Values from experiment

compound	unit cell volume (experimental) [Å³]
BaTe (Fm-3m, 8 atoms per cell, experiment)	344
C13H8F2O (C2/c, 96 atoms per cell, 295 K, diffraction)	1040